Simulation summary

At the PBEsol level, CoKO2 in P4/nmm, tetragonal ((001) in-plane biaxial strain of -2%) (remark: not the ground state) shows a lowest zone-center optical phonon frequency (negative if imaginary) of -118.8 cm⁻¹. At the HSE06 level, CrNa2F4 in P2_1/c, monoclinic shows an atomic volume of 13.0 Å^3/atom. Experimentally, CrNa2F4 (P21/c) has a volume of 12.92 Å³/atom (diffraction). According to r2SCAN with spin–orbit coupling, mobile holes (h⁺) in Al4SbAs3 in P-43m, cubic (remark: The undoped crystal's own electrons and holes change the coefficient by 10 μV/K or more up to 10¹⁸ per cm³ at 900 K, and the second set's often at heavier doping and lower temperature too. Those values hang on the gap, and on giving electrons and holes the same relaxation time. r2SCAN usually makes a gap too narrow. HSE06 gives these bands a gap of 1.21 eV) has a (PF/τ)_max (300 K) of 7.8 ×10¹⁰ W/(m K² s), a (PF/τ)_max (600 K) of 30 ×10¹⁰ W/(m K² s) and a (PF/τ)_max (900 K) of 62 ×10¹⁰ W/(m K² s). According to r2SCAN+U+rVV10, CoPbTlCl5 in C2/c, monoclinic has a theoretical direct gap E_g^dir of 3.24 eV and a theoretical band gap with SOC of 3.07 eV. At the r2SCAN level, AlHf2ScC in P4/mmm, tetragonal shows a perceptual lightness L* of 76, an a* of 0.00, a colour coordinate b* of -6 and a colour coordinate C* (CIELAB) of 6. According to r2SCAN, AlCuMg in Imma, orthorhombic has a single-crystal elastic constant C11 of 189 GPa, a single-crystal elastic constant C12 of 26.8 GPa, a single-crystal elastic constant C13 of 54.8 GPa, a single-crystal elastic constant C22 of 181 GPa, a single-crystal elastic constant C23 of 64.5 GPa and a single-crystal elastic constant C33 of 163 GPa. At the r2SCAN level, Sc6In3Ga in P21/m shows a μ_0M of 0.14 T and a spin polarization P at the Fermi energy of 27 %. According to r2SCAN+rVV10, bischofite (MgCl2·6H2O) has an energy separation between the two highest valence bands of 0.18 eV. According to HSE06 with spin–orbit coupling, mobile holes (h⁺) in SiAsSe3 in R-3, rhombohedral has a (PF/τ)_max (300 K) of 6.3 ×10¹⁰ W/(m K² s), a (PF/τ)_max (600 K) of 15 ×10¹⁰ W/(m K² s) and a (PF/τ)_max (900 K) of 24 ×10¹⁰ W/(m K² s). According to r2SCAN, PdY6P2Se3 in C2/m, monoclinic has an average QTAIM atomic volume of Y of 15.7 Å³, an average QTAIM atomic volume of Pd of 32.8 Å³, an average QTAIM atomic volume of P of 30.8 Å³ and an average QTAIM atomic volume of Se of 32.1 Å³. At the HSE06 level, YDyRb2Te4 in P2/m, monoclinic (remark: 4f levels left out) shows a theoretical electronic band gap of 1.97 eV. According to r2SCAN+rVV10, Sc2Mg2Se5 in P-3m1, trigonal has an atomic volume of 25.7 Å^3/atom. According to r2SCAN, Zn8Au6Sc in R-3, rhombohedral has an atomic volume of 17.7 Å^3/atom. According to r2SCAN, Ga3PdIr2 in P4/mmm, tetragonal has an enthalpy of formation of -0.49 eV/atom. According to HSE06, Ag2ThNa2Se4 in C2/m, monoclinic has a theoretical max. energy gap near E_F of 2.020 eV and a theoretical energy gap between occupied and unoccupied states of 2.020 eV. According to r2SCAN, Al17O21N3 in P1 (remark: signs depend on the cell's orientation) has a piezoelectric coefficient d11 of -0.2 pC/N, a piezoelectric coefficient d12 of 0.3 pC/N, a piezoelectric coefficient d13 of -0.2 pC/N, a piezoelectric coefficient d14 of -0.1 pC/N, a piezoelectric coefficient d15 of 0.3 pC/N and a piezoelectric coefficient d16 of 0.1 pC/N. According to r2SCAN, V2PtBaO8 in C2/m, monoclinic has an E_hull of 0.0 meV per atom, a cohesive energy E_c of 5.61 eV/atom, a density of 5.13 g cm⁻³ and an energy of formation including the spin-orbit interaction of -2.299 eV/atom. At the r2SCAN+rVV10 level, the TiN(100)/CuBSe2(110) interface shows a shortest film–substrate distance of 2.72 Å and an interface dipole potential step ΔV of -1.07 eV. According to r2SCAN+D3(BJ), Hf2PtSe6 in R-3 has an enthalpy of formation of -1.11 eV/atom. At the MACE-MPA-0 (machine-learned potential) level, Sb2GeO5 in Cmc2_1, orthorhombic shows an enthalpy of formation of -1.57 eV/atom. At the r2SCAN level, CaRhIn4 in Pmma shows a partial DOS of Ca 3d states at E_F per eV and Ca atom of 0.17, a partial DOS of Rh 4d states at E_F per eV and Rh atom of 0.19, a partial DOS of In 5s states at E_F per eV and In atom of 0.025 and a partial DOS of In 5p states at E_F per eV and In atom of 0.18. At the r2SCAN level, Cr2Pd9Au in P4/mmm (remark: metallic, and in good metals electrons carry most of the heat) shows a B/G ratio of 3.28, a compressional wave velocity of 4.55 km s⁻¹, a transverse speed of sound of 2.12 km s⁻¹, a Debye sound velocity v_D of 2.38 km s⁻¹, a Debye temperature θ_D of 288 K and a κ_min of 0.80 W m⁻¹ K⁻¹. According to r2SCAN, AlCuZr in P-62m, hexagonal has a partial DOS of Zr 4d states at E_F per eV and Zr atom of 0.68, a partial DOS of Cu 3d states at E_F per eV and Cu atom of 0.11 and a partial DOS of Al 3p states at E_F per eV and Al atom of 0.19. At the HSE06 level, mobile holes (h⁺) in SmNaS2 in R-3m, rhombohedral shows a thermoelectric power (TEP) at 600 K with doping of 1e+18 per cubic centimetre of 738 μV K⁻¹, a thermoelectric power (TEP) at 600 K with doping of 1e+19 per cubic centimetre of 540 μV K⁻¹, a thermoelectric power (TEP) at 600 K with doping of 1e+20 per cubic centimetre of 342 μV K⁻¹ and a thermoelectric power (TEP) at 600 K with doping of 1e+21 per cubic centimetre of 155 μV K⁻¹. At the B3LYP level, perovskite ScTbO3 shows an enthalpy of formation of -3.88 eV/atom. According to mBEEF, Al4NiRhRu2 in P4mm, tetragonal has an atomic volume of 12.7 Å^3/atom. According to r2SCAN, Pd5Y3 in P-62m, hexagonal has a plasma frequency ω_p of 3.11 eV, a Fermi-surface rms average of v_F of 3.92 ×10⁵ m/s, a product of resistivity and mean free path of 22.4 ×10⁻¹⁶ Ω m², a lowest Drude plasma frequency of 2.89 eV, a maximum plasma energy ħω_p of 3.53 eV and a ρ × λ (best axis) of 18.6 ×10⁻¹⁶ Ω m². At the Boltzmann equation in the hybrid HSE06 level, MgThAsN in P4/nmm, tetragonal (temperature: 300) shows an orientationally averaged κ_ph at T = 300 K from the BTE with HSE06 force constants of 11.00 W m⁻¹ K⁻¹, a smallest principal value of the lattice thermal conductivity tensor at 300 K (HSE06) of 2.62 W m⁻¹ K⁻¹, a maximum-to-minimum directional phonon thermal conductivity ratio at 300 K from HSE06 of 5.8, an average frequency-normalised phonon broadening at 300 K at the HSE06 level of 1.0 % and a coherence fraction κ_C/κ_L at 300 K (HSE06, BTE) of 0.91 %. At the r2SCAN+rVV10 with HSE06 band edges level, V_Se in GaAgTeSe in Cc, monoclinic (growth conditions most conducive to defect formation) shows an E_f(q = +2, E_F = E_VBM) of 1.66 eV, an E_f(q = +1, E_F = E_VBM) of 2.44 eV, an E_f(q = 0, E_F = E_VBM) of 2.14 eV, an E_f(q = -1, E_F = E_VBM) of 2.58 eV and an E_f(q = -2, E_F = E_VBM) of 3.67 eV. According to r2SCAN, Ag4La3Si4 in Immm, orthorhombic has a partial DOS of La 5d states at E_F per eV and La atom of 0.45, a partial DOS of La 4f states at E_F per eV and La atom of 0.047, a partial DOS of Ag 4d states at E_F per eV and Ag atom of 0.067 and a partial DOS of Si 3p states at E_F per eV and Si atom of 0.27. At the r2SCAN+rVV10 level, Ga2PdI8 in C2/m, monoclinic shows an E_hull of 6 meV per atom, a cohesive energy E_c of 2.48 eV/atom, a density of 4.88 g cm⁻³ and an energy of formation including the spin-orbit interaction of -0.451 eV/atom. At the HSEsol level, PbGeSi3 in R3m, rhombohedral shows a theoretical electronic band gap of 0.00 eV.